Al2Te3 (aluminum telluride) (No. 9), pressurized to 0.5 GPa by r2SCAN -> volume 32.0 Å³/atom
CsInSe2 (C2/c) by SOGGA -> volume 35.9 Å³/atom
intermetallic Ti4PtZn (No. 65) by BLYP -> volume 16.8 Å³/atom
LiCu3TiTe4 (lithium copper titanium telluride) (No. 215) by PET-MAD-S 1.6 (machine-learned potential) -> volume 25.1 Å³/atom
ordered Hf0.2Ti0.8Rh (No. 123) by r2SCAN -> volume 15.2 Å³/atom
wurtzite GaP (P63mc) by r2SCAN -> volume 20.3 Å³/atom [measured: GaP (F-43m): volume 20.24 Å³/atom (diffraction)]
chalcopyrite InCuS2, pressurized to 3 GPa by PBEsol -> volume 20.1 Å³/atom [measured: InCuS2 (I-42d) at ambient pressure: volume 21.04 Å³/atom (diffraction)]
LaCeBr5 (lanthanum cerium bromide) (No. 11) by r2SCAN+U -> volume 32.8 Å³/atom